Calculated properties

CMgTa2 [R3m, #160] was studied in r²SCAN, where its resistivity at 300 K equals 37.7 μΩ cm.

Sb3SiZr5 [P63/mcm, #193] was studied in PBEsol with spin–orbit coupling, where its resistivity at 300 K equals 57.0 μΩ cm.

HfMg2Zn6 [P6/mmm, #191] was studied in GGA-PBEsol, where its resistivity at 300 K equals 22.2 μΩ cm.

CaSiZn [P63/mmc, #194] was studied in GGA-PBEsol, where its resistivity at 300 K equals 68.0 μΩ cm.

B4CaZr [P6/mmm, #191] was studied in GGA-PBEsol, where its resistivity at 300 K equals 14.9 μΩ cm.

Ni5Pd3 [P4/mmm, #123] was studied in GGA-PBEsol, where its resistivity at 300 K equals 4.0 μΩ cm.

Sc2SeTe [P-6m2, #187] (+4.5% [0001] uniaxial strain) was studied in GGA-PBEsol, where its resistivity at 300 K equals 47.7 μΩ cm.

Within r²SCAN, CN3Sc8 [R-3m, #166] is found to have a resistivity at 300 K of 26.0 μΩ cm.

Within GGA-PBEsol, TiO (titanium monoxide) [P-62m, #189] is found to have a resistivity at 300 K of 23.6 μΩ cm. Experimentally, TiO (phase not stated) has a resistivity of 170 μΩ cm.

CdLi2Sn [Fm-3m, #225] was studied in PBEsol with spin–orbit coupling, where its resistivity at 300 K equals 20.0 μΩ cm.

NbSi2Ti [Immm, #71] (in the unit cell of TiVSi2) was studied in GGA-PBEsol, where its resistivity at 300 K equals 18.2 μΩ cm.

AuBa4RhZn2 [P-6m2, #187] was studied in r²SCAN, where its resistivity at 300 K equals 71.0 μΩ cm.

Within r²SCAN, IrPtW2 [Cmmm, #65] is found to have a resistivity at 300 K of 16.1 μΩ cm.

Within r²SCAN, L12 TiIr3 [Pm-3m] is found to have a resistivity at 300 K of 13.0 μΩ cm.

Within r²SCAN, NbO3Sr [Pnma, #62] is found to have a resistivity at 300 K of 11.0 μΩ cm. When NbO3Sr (Pnma) is measured, the resistivity is 69 μΩ cm (film, 10 nm, 295 K, van der Pauw).

Pt2ScZn [I4/mmm, #139] was studied in GGA-PBEsol, where its resistivity at 300 K equals 7.2 μΩ cm.